With r2SCAN+rVV10, we obtain for triclinic C6H4CuN5 (P-1) a single-crystal elastic constant C24 of -8.8 GPa, a single-crystal elastic constant C25 of 1.1 GPa, a single-crystal elastic constant C26 of -1.9 GPa, a single-crystal elastic constant C34 of -21.0 GPa, a single-crystal elastic constant C35 of 0.7 GPa and a single-crystal elastic constant C36 of -0.1 GPa.

With r2SCAN meta-GGA, we obtain for tetragonal LaMgCuSn2 (I-4m2) an average imaginary part of the interband relative permittivity (800–2500 nm) of 22.

With r2SCAN meta-GGA, we obtain for orthorhombic Mg3MoN3 (Cmcm) (T/K = 600) a lattice contribution to the thermal conductivity of 4.6 W/mK, an isotope-pure lattice thermal conductivity (LTC) of 4.6 W/mK, a phonon thermal conductivity κ_ph in grains of size 100 nm of 3.4 W/mK, a lattice heat diffusivity of 1.4 mm²/s, an isochoric heat capacity Cv of 3.22 MJ/(m³ K) and an anharmonic phonon linewidth as a percentage of phonon frequency (weighted by heat capacity) of 3.9.

With r2SCAN meta-GGA, we obtain for tetragonal Rh5CuZn4 (P4/mmm) a saturation magnetization of 0.091 T and a degree of spin polarisation at the Fermi energy of -37 %.

Calculations on tetragonal SrMn2As2 (I4/mmm) with r2SCAN meta-GGA yield a modulus of elasticity in shear of 22 GPa and a Young's modulus of 58 GPa.

Calculations on hexagonal Sc3SbN2 (P63/mmc) with r2SCAN meta-GGA yield an ε_2^inter(0.5 eV) of 24, an ε_2^inter(0.75 eV) of 33, an ε_2^inter(1 eV) of 38, an ε_2^inter(1.25 eV) of 33, an ε_2^inter(1.5 eV) of 17 and an ε_2^inter(2 eV) of 9.1.

With r2SCAN with HSE06 band edges, we obtain for interstitial Rh in ScRhF6 (R-3) (in the growth that favours it most) an energy of formation for net charge +2 with the electron chemical potential at the VBM of -0.25 eV, an energy of formation for net charge 0 with the electron chemical potential at the VBM of 3.83 eV and an energy of formation for net charge -1 with the electron chemical potential at the VBM of 7.62 eV.

With r2SCAN meta-GGA, we obtain for monoclinic Ca4Au5Ga3 (Cm) a density of states at the Fermi level of 0.41 per eV per atom.

Calculations on tetragonal Pd2PtCu (P4/mmm) with N12 yield an atomic volume of 14.1 A^3/atom.

With r2SCAN meta-GGA, we obtain for orthorhombic LaPtCuAl5 (Imm2) (remark: metallic, and in good metals electrons carry most of the heat) a K/G of 1.69, a longitudinal elastic wave velocity (v_l) of 5.52 km/s, a transverse speed of sound of 3.18 km/s, an average sound speed v_avg of 3.53 km/s, a Debye temperature θ_D of 400 K and a minimum phonon thermal conductivity of 0.96 W/mK.

With HSE06 hybrid DFT, we obtain for orthorhombic IrCo5Ag2 (Amm2) (ε_[001] = +0.5%, uniaxial) (remark: doubtful: the run may have ended in a false, metastable or unconverged electronic or spin state) a net spin moment of 1.43 μB/atom.

With r2SCAN+rVV10, we obtain for the (10-10) surface of hexagonal diamond Si (P63/mmc) a surface semi-local DFT electron affinity (EA) of 4.19 eV and a surface semilocal ionization energy of 4.75 eV. Measurements on Si (Fd-3m) find a surface ionisation energy of 5.2 eV. Measurements on Si (cubic, Fd-3m) find a surface electron affinity of 4.01 eV.

Calculations on CaYAuTe3 (Cmcm) with r2SCAN+rVV10 yield an atomic volume of 28.8 A^3/atom.

With r2SCAN+rVV10, we obtain for monoclinic NiMnFeTe3 (P21/m) a net spin moment of 0.00 μB/atom.

Calculations on BaCoSiO4 (P63) with r2SCAN+U yield an atomic volume of 14.9 A^3/atom.

Calculations on the Rh/InGaAs2 (110) interface with r2SCAN meta-GGA yield an energy per unit interface area of -0.14 J/m².

With r2SCAN meta-GGA, we obtain for orthorhombic VPtSi (Pnma) a modulus of elasticity in shear of 102 GPa, a Young's modulus of 257 GPa, a lateral contraction ratio ν of 0.27, a density ρ of 10.5 g/cm^3, a hydrostatic bulk modulus of 181 GPa and a universal anisotropic index of 0.16.

Calculations on triclinic C15H14BrNO (P-1) with HSE06 hybrid DFT yield a calculated minimum direct energy gap of 4.56 eV and a calculated SOC-corrected band gap of 4.46 eV.

Calculations on the (001) surface of Ba2SrRhO6 (C2/m) (ending in half a plane of Sr over O, from the bulk band edges) with HSE06 hybrid DFT yield a surface ionization potential of 3.49 eV.

With HSE06 hybrid DFT, we obtain for the V_As–H_i pair in AlAs a binding energy for (V_As-H_i)^•• formed from V_As^• + H_i^• (positive = bound) of 1.56 eV, a binding energy for (V_As-H_i)^× formed from V_As^• + H_i′ (positive = bound) of 1.87 eV, a binding energy for (V_As-H_i)′ formed from V_As^× + H_i′ (positive = bound) of 1.43 eV and a binding energy for (V_As-H_i)′′ formed from V_As′ + H_i′ (positive = bound) of 0.78 eV.

With r2SCAN+rVV10, we obtain for amorphous Si75Y25 oxide (remark: a learned potential made the glass) a k_min(300 K) in the Cahill-Pohl model of 0.98 W/mK, a high-T Cahill-Watson-Pohl minimum thermal conductivity of 1.1 W/mK, a longitudinal speed of sound of 5.43 km/s and a transverse sound velocity of 3.09 km/s.

Calculations on the Te_P defect (site 1 of 3) in orthorhombic Ca2Ir3RhP4 (C222) (site fraction 1/12) with HSE06 hybrid DFT yield a N(E) within ~0.4 eV of E_F of 0.311 states/eV per atom.

With r2SCAN meta-GGA, we obtain for monoclinic Pb2Mg(BO3)2 (C2/m) an effective electron mass at 17° to the a* axis of 0.40 m_e, a conduction-band effective mass at 17° from the c axis of 0.56 m_e and an electron effective mass along [010] of 0.68 m_e.

With r2SCAN with HSE06 band edges, we obtain for O on P's site in Cu4SnP10 (R3m) (site 9b at 0.16 0.84 0.83, in the growth that favours it most) (remark: further charges may be stable) an energy of formation for net charge +1 with the electron chemical potential at the VBM of 1.50 eV, an energy of formation for net charge 0 with the electron chemical potential at the VBM of 2.38 eV and an energy of formation for net charge -1 with the electron chemical potential at the VBM of 3.24 eV.

With r2SCAN meta-GGA, we obtain for tetragonal Cu5Zn4Ga (P4/mmm) (remark: metallic, and in good metals electrons carry most of the heat) a K/G of 4.03, a longitudinal elastic wave velocity (v_l) of 4.54 km/s, a transverse speed of sound of 1.96 km/s, an average sound speed v_avg of 2.21 km/s, a Debye temperature θ_D of 283 K and a minimum phonon thermal conductivity of 0.87 W/mK.

With r2SCAN meta-GGA, we obtain for the (100) surface of NiSbAs (Pmn21) (9.3 Å film) a N(E) within ~0.2 eV of E_F of 0.429 states/eV per atom.

With r2SCAN+U, we obtain for Y-211 (BaY2CuO5) an atomic volume of 13.7 A^3/atom. Measurements on BaY2CuO5 (Pnma) find a volume of 13.65 Å³/atom (diffraction).

Calculations on MgTa2O6 (P42/mnm) with r2SCAN meta-GGA yield a net spin moment of 0.00 μB/atom.

Calculations on monoclinic Sr2CrCl6 (P21/c) with r2SCAN+U+rVV10 yield an energy above the convex hull of 1 meV/atom and a density ρ of 3.26 g/cm^3.

With DFT (PBEsol), we obtain for Ag2Al2STe2Se (C2) a formation enthalpy of -0.46 eV atom⁻¹.

With r2SCAN meta-GGA, we obtain for orthorhombic Zr2Co3 (Immm) an atomic volume of 15.4 A^3/atom.

Calculations on tetragonal Ti10CoSnSb4 (I422) with r2SCAN meta-GGA yield a density of states at the Fermi level of 0.73 per eV per atom.